AlGa2Pd2 in P-3m1, #164
functional: DFT (r2SCAN)
remark: without LO-TO splitting
ω_max(Γ): 303 cm^-1

Ga2TeS2 in I41md
functional: r2SCAN and r2SCAN+rVV10
remark: signs depend on the cell's orientation
ionic Pockels tensor component r33^ion: -0.17 pm/V
ionic Pockels tensor component r13^ion: -0.02 pm/V
ionic Pockels tensor component r51^ion: -0.18 pm/V

CaSr4Ba in P4/mmm, #123
functional: DFT (r2SCAN)
calculated E_gap: 0.00 eV

Pt3Al in P-6m2
functional: MACE-MPA-0 (machine-learned potential)
ΔH_f: -0.52 eV per atom
experiment: Pt3Al (P4/mbm): formation enthalpy = -280 kJ/mol (quoted from the de Boer 1988 and Pretorius 1991 compilations)

YSiO in R-3m, #166
functional: DFT (r2SCAN)
Raman shift of the strongest line: 228 cm^-1
percentage contribution of the strongest mode to the total integrated Raman intensity: 33
scattering efficiency of the strongest Raman-active phonon: 580 ×10⁻⁹ per cm per sr
total Raman efficiency S_tot: 1700 ×10⁻⁹ per cm per sr
average electronic dielectric constant: 9.02

Sn2Ir3Hf2 in R3m, #160
functional: DFT (r2SCAN)
V/N: 18.7 Å^3/atom

PtS2 in R-3m, #166, hole carriers
functional: HSE06+SOC
highest power factor normalised by the relaxation time at 300 K: 27 ×10¹⁰ W/(m K² s)
highest power factor normalised by the relaxation time at 600 K: 56 ×10¹⁰ W/(m K² s)
highest power factor normalised by the relaxation time at 900 K: 77 ×10¹⁰ W/(m K² s)

10H-ZnS, +2.25% shear, axes [11-20] and [1-100]
functional: PET-OMAD-S (machine-learned potential)
strain energy: 1.006 meV per atom
shearing stress: 0.744 GPa